| formula | space group | system | experiment | theory | average electron effective mass [mₑ] |
|---|---|---|---|---|---|
| hexagonal lithium peroxide | - | - | - | DFT (r2SCAN) | 0.94 |
| gallium(III) phosphide | - | - | electron mass 0.25 m_e (n-type, cyclotron mass, B along [100], pulsed-field cyclotron resonance) | DFT-PBEsol | 0.30 |
| indium niobium carbide InNbC2 | P6_3mc | - | - | DFT-PBEsol | 0.49 |
| cassiterite (stannic oxide) | - | 12 GPa | SnO2 (P42/mnm) at ambient pressure: electron mass 0.3 m_e (density-of-states) | DFT (LDA) | 0.21 |
| defect chalcopyrite HgGa2Se4 | I-4 | - | - | DFT (LDA) | 0.10 |
| chalcopyrite Ga0.5Al0.5As | - | - | - | DFT (LDA) | 0.06 |
| ordered ZnS0.5Te0.5 | R3m | uniaxially strained by -1.5% along [0001], zero transverse strain | - | GLLB-SC | 0.17 |
| c-boron arsenide | - | (001) biaxial strain, ε = +1.5% | - | PBE+D3(BJ) | 0.30 |
| PtS | P42/mmc | - | - | DFT-PBE | 1.02 |
| yttrium scandium indium nitride YScInN3 | P3m1 | - | - | PBE+SOC | 0.47 |
| CdZn2Se2Te | P3m1 | - | - | PBE+D3(BJ) | 0.08 |
| α-alane | - | 15 GPa | - | DFT-PBE | 0.34 |
| BGaAl2N4 | I-4 | - | - | DFT (LDA) | 0.47 |
| sodium calcium bismuth chloride NaCaBiCl6 | P312 | - | - | r2SCAN+rVV10 | 1.22 |
| ordered CdS0.5Se0.5 | P-4m2 | -1% [001] uniaxial strain | - | AM05 | 0.08 |
| potassium tetrabromopalladate | P4/mmm | +3% [001] uniaxial strain | - | DFT (r2SCAN) | 0.80 |
| α-germanium monotelluride | R3m | (0001) biaxial strain, ε = +2% | - | GLLB-SC | 0.29 |
| RbBiS2 | R-3m | - | - | DFT (LDA) | 0.22 |
| InAl2PAs2 | I-4m2 | - | - | DFT (LDA) | 0.11 |
| zinc(II) oxide | - | (0001) biaxial strain, ε = +0.75% | unstrained ZnO (hexagonal (C6v), P63mc): electron mass 0.28 m_e (single crystal) | DFT (r2SCAN) | 0.19 |
| BaAgSF | P4/nmm | - | - | DFT-PBEsol | 0.35 |
| tetragonal SiS2 | I-42d | on the lattice of GeS2 | - | DFT-PBEsol | 0.55 |
| CuAu-ordered In0.5Ga0.5P | - | (001) biaxial strain, ε = -2% | In0.5Ga0.5P (alloy, F-43m): electron mass 0.092 m_e (film, optically detected cyclotron resonance) | DFT-PBE | 0.09 |
| GaBP2 | P3m1 | (0001) plane strained biaxially by +3.6%, remaining dimensions unchanged | - | SCAN | 0.33 |